Computed values

compound  symmetry  system  theory  cell volume per atom [Å³ per atom]  observed
Hg$_{2}$I$_{4}$BrCl  P1  -  PET-MAD-S 1.6+D3(BJ) (machine-learned potential)  37.2  -
LiSGaF (LiSrGaF$_{6}$)  P$\bar{3}$1c  -  r2SCAN  13.2  -
CdHg$_{4}$Se$_{3}$STe  C222$_{1}$  -  PBEsol  29.0  -
LiIrNiGa  Imm2  -  r2SCAN  12.1  -
In3Ga2P2Sb3  C2  -  PET-MAD-S 1.6 (machine-learned potential)  28.5  -
VCr$_{3}$Ir$_{4}$  I4/mmm  -  r2SCAN  13.7  -
Zr2AlSb2  Pmm2  no spin  r2SCAN+rVV10  22.1  -
ZnZrF$_{6}$  R$\bar{3}$  -  HSE06  16.4  -
C$_{4}$Cl$_{6}$  C2/m  -  vdW-DF3-opt1  23.2  -
Ga8S8Te3Se  Pmm2  -  HSE06  26.0  -
GaBiTeSe  Cm  -  r2SCAN  29.1  -
Cu$_{2}$IrGa  P4/mmm  -  r2SCAN  12.8  -
LuH2Br  R-3m  -  rVV10  14.9  -
rhombohedral LaGaO3  R-3c  at 4.5 GPa  MS1  11.6  LaGaO3 (R-3c) at ambient pressure: volume = 11.91 Å³/atom (diffraction)
PtTeSe  P3m1  -  MACE-MPA-0 (machine-learned potential)  23.9  -
LaCrAsO  P4/nmm  -  r2SCAN  18.9  volume = 18.34 Å³/atom (300 K, diffraction)